DFT results

r2SCAN+rVV10 predicts that CdTe3 [Im-3m] has an intraband plasma frequency for a-axis polarisation of 7.90 eV, a plasma frequency along the b axis of 7.90 eV, an ωp,c of 7.90 eV and a maximum plasma frequency over all directions of 7.90 eV.

r²SCAN predicts that SmCu2Sn2 [P4/nmm] has a real dielectric function ε1(633 nm) of 1.7 and a dielectric loss factor ε″ at 633 nm wavelength of 23.

GGA-PBEsol gives stannite-type Cu2HgSiTe4(100) surface (6.1-Å-thick slab) a surface electron affinity χ of 4.2 eV.

GW (G₀W₀@HSE06) gives InGeS3 [C2/m] (at a pressure of 0.5 GPa) a calculated electronic band gap of 2.0 eV.

GGA-PBEsol gives CsCuCl2 [P4/nmm] an electron band mass of 0.31 m_0.

r²SCAN gives YAgW2O8 [C2/m] (T = 300 K) an ω at 50% κph accumulation of 59 cm-1 and an ω at 90% κph accumulation of 404 cm-1.

r²SCAN predicts that NdPaC2(10-14) surface [R-3m] (remark: on (10−14), next to C, Nd and Pa) has an Ea(N2(g) dissociative adsorption, r2SCAN) of 0.41 eV, a dissociation barrier of adsorbed N2 (r2SCAN) of 0.94 eV, a r2SCAN TS energy for N2 dissociation relative to the gas-phase molecule and clean surface of 0.41 eV and a r2SCAN dissociative adsorption energy of N2 (adjacent fragments) of -2.72 eV.

GGA-PBEsol predicts that Ti3Cu4 [I4/mmm] ([110] axis strained uniaxially by +1.5%) has an average lateral strain of -0.336 %.

GGA-PBEsol gives ZrAg2 [I4/mmm] a lowest zone-center optical phonon frequency (negative if imaginary) of 141.4 cm-1.

OFR2 predicts that SrYFe2O5 [P4/mmm] (remark: doubtful: it includes the strain energy of another functional's geometry) has an E_form of -2.3 eV per atom.

r²SCAN predicts that IrCuAg [P4/nmm] has a DOS at EF of 0.37 per eV per atom.

r²SCAN gives Ta2W2Co2PbSn [I4/mmm] a calculated density of 13.55 g/cm³, a ΔE vs. competing phases of 133 meV atom⁻¹, an atomisation energy per atom of 5.94 eV per atom and a N(EF) of 0.33 per eV per atom.

r²SCAN gives RbSr2AtO6 [R-3] an ab-plane hole mass of 4.7 m_0 and a hole effective mass along c of 5.4 m_0.

r²SCAN gives ZnScGaO4 [R3m] an ab-plane hole mass of 1.6 m_0.

DSH predicts that BaAlGaSe4 [Ama2] has a calculated electronic band gap of 4.1 eV.

HSE gives the (110) surface of PdAu2Sn4 [C2/m] (11.7 Å film) a near-Fermi-level density of states (DOS, window half-width ≈ 0.2 eV) of 0.328 states/eV per atom.

PET-OMat-S (machine-learned potential) gives MgZn2O3 [I-4m2] a mean κ_lat (T = 300 K) of 31.07 W/m-K, a 300 K lattice thermal conductivity (LTC) transverse to the c axis of 34.14 W/m-K and an average lattice thermal conductivity of the isotopically pure crystal at room temperature of 33.29 W/m-K.

r²SCAN predicts that RaAl4 [I4/mmm] has an imaginary part of the dielectric constant due to interband transitions at 0.5 eV of 27, an imaginary part of the dielectric constant due to interband transitions at 0.75 eV of 25, an imaginary part of the dielectric constant due to interband transitions at 1 eV of 19, an imaginary part of the dielectric constant due to interband transitions at 1.25 eV of 20, an imaginary part of the dielectric constant due to interband transitions at 1.5 eV of 23 and an imaginary part of the dielectric constant due to interband transitions at 2 eV of 34.

r2SCAN+rVV10 shifted to the HSE06 gap predicts that Na2Cu(C5O5)2·6H2O [P-1] has a direct absorption edge (α = 1 μm⁻¹) of 2.82 eV, a calculated excess of the optical onset over the energy gap of 0.18 eV, a direct absorption edge (α = 10 μm⁻¹) of 3.45 eV, a direct absorption coefficient at 589 nm of 0.00 per μm and an ideal solar cell efficiency η (thickness L = 0.5 μm, direct absorption) of 5.0 %.

r²SCAN predicts that the (2-21) surface of Na4MoO2N2 [P-1] (ending in Na (out of Na4MoO2) over N, Na3MoO2 (out of Na4MoO2) and N) has an energy of occupied surface states above the valence band maximum of 0.54 eV, an offset of the empty surface band minimum below the bulk CBM of 0.44 eV and an average surface stress (fxx + fyy)/2 (positive in tension) of -0.2 N/m.

r²SCAN gives CsMn(SCN)3 [P21/c] an electron effective mass along [100] of 9.1 m_0.

r²SCAN predicts that Sr7CaPd2O12 [R32] (T = 600 K) has an ω at 50% κph accumulation of 59 cm-1 and an ω at 90% κph accumulation of 159 cm-1.

PET-MAD-S 1.6 (machine-learned potential) gives Lu2Zn2AsSbO2 [P4mm] a lowest zone-center optical phonon frequency (negative if imaginary) of 42.15 cm-1, a mean κ_lat (T = 300 K) of 2.411 W/m-K, a 300 K lattice thermal conductivity (LTC) transverse to the c axis of 3.182 W/m-K, a c-axis lattice thermal conductivity at room temperature of 0.869 W/m-K and an average lattice thermal conductivity of the isotopically pure crystal at room temperature of 2.418 W/m-K.

Boltzmann equation in r2SCAN gives α-quartz GeO2 [P3121] an off-diagonal share of the lattice thermal conductivity at room temperature from r2SCAN Boltzmann transport of 4.00 %, an anisotropy factor κ_lat(max)/κ_lat(min) at room temperature from the BTE with the r2SCAN meta-GGA of 2.16, a 300 K lattice thermal conductivity (LTC) in the lowest-κ direction from r2SCAN Boltzmann transport calculations of 4.91 W/m-K, a mean relative phonon linewidth at room temperature (r2SCAN) of 1.6 % and an orientationally averaged κ_lat at room temperature from r2SCAN of 6.81 W/m-K. In experiments on GeO2 (P42/mnm), the thermal conductivity is 52.9 W/(m K) (film, 1100 nm, along c, 300 K, time-domain thermoreflectance).

r²SCAN gives Sc5Si3/Si(100), with interfacial Se an interfacial energy γ of 0.51 J/m².

r²SCAN predicts that Y3Cu2Al7 [R-3m] has a reflectance at 450 nm of 59 %, a reflectance at 550 nm of 59 %, a reflectance at 633 nm of 59 % and a reflectance at 650 nm of 59 %.

r2SCAN shifted to the HSE06 gap gives Ag2GeS3 [Cc] a calculated excess of the optical onset over the energy gap of 0.11 eV, a direct absorption edge (α = 10 μm⁻¹) of 2.39 eV, a direct absorption coefficient at 589 nm of 5.2 per μm and an ideal solar cell efficiency η (thickness L = 0.5 μm, direct absorption) of 27.8 %.

GGA-PBEsol gives Mn3FePt4 [P2/m] a V/N of 14 Å^3/atom.

r²SCAN predicts that Ti5Zn2Ga [I4/mmm] has a G-modulus of 65.1 GPa, a Young's modulus E of 164 GPa, a Poisson ratio of 0.26, a calculated density of 5.76 g/cm³, a bulk modulus B of 115 GPa and an AU of 1.2.

r2SCAN+SOC predicts that valence-band holes in CdGaSbTe [R3m] (remark: The undoped crystal's own electrons and holes change the coefficient by 10 μV/K or more up to 10¹⁸ per cm³ at 300 K, up to 10¹⁹ at 600 K and up to 10¹⁹ at 900 K, and the second set's often at heavier doping and lower temperature too. Those values, of which some even have their sign reversed, hang on the gap, and on giving electrons and holes the same relaxation time. r2SCAN usually makes a gap too narrow. HSE06 gives these bands a gap of 0.41 eV) has a thermopower at 900 K for a doping level of 1e+18 cm⁻³ of -87 μV/K, a thermopower at 900 K for a doping level of 1e+19 cm⁻³ of 130 μV/K, a thermopower at 900 K for a doping level of 1e+20 cm⁻³ of 193 μV/K and a thermopower at 900 K for a doping level of 1e+21 cm⁻³ of 76 μV/K.

r2SCAN+rVV10 with HSE06 band edges gives trigonal MgBr2(0001) deposited on orthorhombic Sc2Se3(001) a barrier height for holes going from MgBr2 to Sc2Se3 of -2.79 eV and a barrier height for electrons going from Sc2Se3 to MgBr2 of 1.42 eV.

r²SCAN predicts that La2Ni4AuAs3 [P-4m2] has a calculated density of 8.93 g/cm³.